First-principles data

Within rSCAN, YAgSn (space group P-6m2, #187) (remark: doubtful: it includes the strain energy of another functional's geometry) is found to have a formation energy from the elements of -0.6 eV atom⁻¹.

CsHgScTe3 (space group Cmcm, #63) was studied in r2SCAN+rVV10, where its shortest Hg–Te distance equals 2.76 Å, its shortest Sc–Te distance equals 2.99 Å and its shortest Cs–Te distance equals 3.85 Å.

Within DFT (r2SCAN), Ag6Ga (space group R-3) is found to have a volume-normalized absorption cross section of a small nanosphere in water (400–700 nm) of 27 μm²/μm³ and a volume-normalized absorption cross section of a small nanosphere in water (700–1350 nm) of 1.3 μm²/μm³.

Zn2GeO4 (space group I-42d, #122) (at 9 GPa) was studied in DFT (r2SCAN), where its calculated smallest valence-to-conduction band gap at the same k-point equals 2.747 eV. Experimentally, Zn2GeO4 (R-3) at ambient pressure has a band gap of 4.4 eV (powder, diffuse reflectance).

Interstitial Al in calcium ferrite-type MgAl2O4 (space group Pnma) was studied in r2SCAN with HSE06 band edges (remark: further charges may be stable), where its triple donor level (2+/3+) above E_v equals 4.75 eV, its triple donor level (2+/3+) below E_c equals 2.39 eV, its double donor level (1+/2+) above E_v equals 5.88 eV, its double donor level (1+/2+) below E_c equals 1.25 eV, its donor level (0/1+) above E_v equals 7.11 eV and its donor level (0/1+) below E_c equals 0.02 eV.

Within DFT (r2SCAN), slawsonite (SrAl2Si2O8) is found to have a volume per atom of 13 Å3/atom.

Rb2Sn2SbP (space group P3m1, #156) was studied in r2SCAN+rVV10 shifted to the HSE06 gap, where its calculated offset of the absorption onset above the band gap equals 0.12 eV, its direct absorption onset at α = 10 μm⁻¹ equals 2.05 eV, its direct absorption coefficient at 589 nm equals 12 per μm and its maximum theoretical PV efficiency for a 0.5-micrometer-thick absorber (direct absorption only) equals 17.3 %.

CaNiPd4 (space group P-6m2, #187) was studied in DFT (r2SCAN), where its volume per atom equals 17 Å3/atom.

Within r2SCAN+rVV10, beta-Sb2Te3 (space group C2/m, #12) is found to have an interband contribution to ε_2 at 0.5 eV of 16, an interband contribution to ε_2 at 0.75 eV of 39, an interband contribution to ε_2 at 1 eV of 52, an interband contribution to ε_2 at 1.25 eV of 71, an interband contribution to ε_2 at 1.5 eV of 45 and an interband contribution to ε_2 at 2 eV of 34.

Sr2Ca2SbBiO (space group I4mm, #107) was studied in DFT (PBEsol), where its formation energy from the elements equals -1.7 eV atom⁻¹.

Within MACE-MPA-0 (machine-learned potential), Sc2PdPtZn (space group Cm, #8) is found to have a volume per atom of 18 Å3/atom.

Conduction-band electrons in half-Heusler ZrRhBi was studied in HSE06 + SOC, where its Seebeck coefficient at 900 K and a carrier concentration of 1e+18 cm⁻³ equals -749 μV K⁻¹, its Seebeck coefficient at 900 K and a carrier concentration of 1e+19 cm⁻³ equals -588 μV K⁻¹, its Seebeck coefficient at 900 K and a carrier concentration of 1e+20 cm⁻³ equals -390 μV K⁻¹ and its Seebeck coefficient at 900 K and a carrier concentration of 1e+21 cm⁻³ equals -196 μV K⁻¹.

Within SevenNet-0 (machine-learned potential), PtLiAgSb (space group F-43m) (remark: without LO-TO splitting) is found to have a highest phonon wavenumber at q = 0 (without LO–TO splitting) of 272 cm^-1.

columbite-type NiNb2O6 was studied in optB88-vdW, where its formation energy from the elements equals -2.5 eV atom⁻¹.

Fe2Si8As3P5 (space group P1, #1) (P1 order with 53% unlike pairs) was studied in hybrid DFT (HSE06), where its volume per atom equals 16 Å3/atom.

Within hybrid DFT (HSE06), C at the N position paired with C at the B position in h-BN is found to have a net spin magnetic moment m_s at defect charge +1 of 1 Bohr magnetons, a net spin magnetic moment m_s at defect charge 0 of 0 Bohr magnetons and a net spin magnetic moment m_s at defect charge -1 of 1 Bohr magnetons.

Within DFT (PBEsol), TiAuIn (space group F-43m, #216) (remark: doubtful) is found to have a ⟨ε_∞⟩ of 27.01 and a long-wavelength index of refraction (isotropic average) of 5.197.

K2Os(OH)6 (space group P-1) was studied in DFT (r2SCAN), where its cohesive energy per atom with spin-orbit coupling (SOC) equals 3.95 eV atom⁻¹.

Within N12, Ru6Ta3Mo3Ni4 (space group Fmm2, #42) (remark: doubtful: it includes the strain energy of another functional's geometry) is found to have a mixing enthalpy with respect to P4mm Ru3Mo3Ni2 and P4mm Ru3Ta3Ni2 of -24.76 meV atom⁻¹.

Within r2SCAN+rVV10, Sr2Pd3Bi4 (space group Fmmm, #69) is found to have a shortest Pd–Bi distance of 2.74 Å and a shortest Sr–Bi distance of 3.52 Å.

Within r2SCAN+rVV10 shifted to the HSE06 gap, C16H13ClO2 (space group P2_1, #4) is found to have a refractive index n_b at 589 nm of 1.68, a principal index of refraction at λ = 589 nm with vibration direction 8° from c of 1.97 and a refractive index at 589 nm nearly parallel to a* of 2.34.

Within r2SCAN+rVV10, MnC12N4H8Se2Cl2 (space group P-1, #2) is found to have a net magnetic moment μ of 0.0 μB per atom.

Within DFT (r2SCAN), the Fe8Ga(110) surface (space group I4/mmm, #139) is found to have a molecular N2 adsorption energy (DFT, r2SCAN) of -1.10 eV.

Rb2YReN4 (space group Pc, #7) was studied in DFT (r2SCAN), where its volume per atom equals 21 Å3/atom.